Computed values

With GGA-PBEsol, we obtain for MoTaCN [P3m1] a ρab (phonon-limited, 300 K) of 23.92 uOhm cm, a phonon-limited resistivity along the c axis at 300 K of 25.73 uOhm cm, a total EPC strength λ of 0.284 and an electron mean free path λ (300 K) of 10.08 nm. With GGA-PBEsol, we obtain for Be [P63/mmc] a cell volume per atom of 7.8 Å³ per atom. When Be (P63/mmc) is measured, the volume is 8.11 Å³/atom (diffraction). Calculations on BaMg2Sb2 [P-3m1] with r2SCAN+rVV10 yield an effective hole mass mh* along the direction of largest mass of 0.66 m₀, an energy separation to the next band at the valence band maximum of 0.00 eV, a minimum energy separation to the next conduction band for states near the CBM of 1.44 eV, a minimum splitting between the top two valence bands near the VBM of 0.00 eV, an energy separation between the CBM and the opposite-spin conduction band edge of 0.00 eV and a splitting between the spin-up and spin-down valence band maxima of 0.00 eV. Calculations on NiFe2F6 [C2/m] with r2SCAN+U yield a largest atomic magnetic moment of 3.51 Bohr magnetons, a saturation magnetization of 0.00 T and an energy change from FM to the most stable non-FM ordering of -13.1 meV per magnetic atom. Calculations on In₄Au₄K [P4₂/nmc] with r2SCAN+rVV10 yield a highest zone-centre vibrational wavenumber excluding the longitudinal-optical (LO) shift of 179 cm-1 and a minimum optical vibrational frequency of -10 cm-1. Calculations on Nb3PdB6 [Amm2] with r2SCAN meta-GGA yield a ρ_calc of 7.55 g/cm³, an E_hull (compound itself excluded from the hull) of 81 meV per atom, a cohesive energy of 6.67 eV per atom and a density of states at the Fermi energy of 0.31 per eV per atom. Calculations on InRh₂Hf [Fm3̄m] with PET-OMAD-S (machine-learned potential) yield a cell volume per atom of 16.4 Å³ per atom. With r2SCAN meta-GGA, we obtain for Mg3N2 [P-3m1] a cell volume per atom of 11.4 Å³ per atom. Calculations on Mn₆ReGe [Fm3̄m] with r2SCAN meta-GGA yield a total magnetic moment per atom of 0.00 μB per atom. With PBE0, we obtain for zinc-blende CdS ((111) in-plane biaxial strain of -1%) a calculated smallest valence-to-conduction band gap at the same k-point of 2.853 eV. Experimentally, unstrained CdS (β, zincblende, F-43m) has a band gap of 2.5 eV. With GGA-PBE, we obtain for WMgTeO₆ [P2₁2₁2] a ρ_calc of 5.65 g/cm³, an E_hull (compound itself excluded from the hull) of 32 meV per atom and a cohesive energy of 5.37 eV per atom. Calculations on MnYRbF₆ [F4̄3m] with r2SCAN+U yield a cell volume per atom of 17.6 Å³ per atom. With DFT-LDA, we obtain for cubic ReO3 [Pm-3m] (remark: doubtful) a density of electronic states g(E) within roughly 0.2 eV on either side of the Fermi level of 0.210 states/eV per atom. Calculations on BN: monolayer hexagonal BN with 2 C and 1 Si added, and 1 B and 1 N removed, structure 066fd5 with PBEsol yield a ΔE vs. initial structure of 0.09 eV. With PBE+D4, we obtain for a neutral Ga_In center (site 3 of 3) in AlGa₂In₃P₆ [P3m1] (calculated in a cell of 36 atoms) a calculated largest energy gap near the Fermi level of 0.696 eV and a calculated energy gap between occupied and unoccupied states of 0.696 eV. With the learned potential PET-MAD, at its own relaxed structure and not DFT's, we obtain for Ru₃Th₃B₂H [P6̄2m] a MLIP-relaxed volume of 17.59 Å³ per atom, a MLIP formation energy (MLIP-relaxed structures) of -0.368 eV per atom and a machine-learned force field energy above the hull of competing phases at MLFF-optimised geometries of 244 meV per atom. Calculations on GaInO₂ [R3̄m] with GGA-PBEsol yield a ρ_calc of 7.089 g/cm³, a mean nearest-neighbour distance of 2.066 Å, a lattice parameter along the a axis of 2.994 Å, a cell length c of 19.60 Å and an average of the 2 shortest interatomic distances from the In site of 2.253 Å. Calculations on Al₃Cu₂Rh [Fmm2] with GGA-PBE (remark: doubtful: it includes the strain energy of another functional's geometry) yield a ΔHf of -0.28 eV per atom. Calculations on zinc-blende BP ((110) in-plane biaxial strain of +1.5%) with GGA-PBE yield a conduction-band effective mass of 0.32 m₀. As measured, unstrained BP (zincblende, F-43m) has an electron mass of 0.67 m_e (300 K). Calculations on Cs2KTlCl6 [Fm-3m] with r2SCAN+rVV10 yield a ρ_calc of 3.62 g/cm³, an E_hull (compound itself excluded from the hull) of 13 meV per atom and a cohesive energy of 3.11 eV per atom. Calculations on LaSi6 [P4/nbm] (on the lattice of LaAl6) with GGA-PBEsol yield a density of electronic states g(E) within roughly 0.4 eV on either side of the Fermi level of 0.518 states/eV per atom. With rev-vdW-DF2, we obtain for TlOH [R3̄m] an E_exf per unit area of 12.5 meV/Å^2. With GGA-PBEsol, we obtain for BiLa [Fm3̄m] a cell volume per atom of 35.2 Å³ per atom. Calculations on Ca3Ni4O8 [R-3m] with r2SCAN+U yield a largest atomic magnetic moment of 1.70 Bohr magnetons, a saturation magnetization of 0.00 T and an energy change from FM to the most stable non-FM ordering of -1 meV per magnetic atom.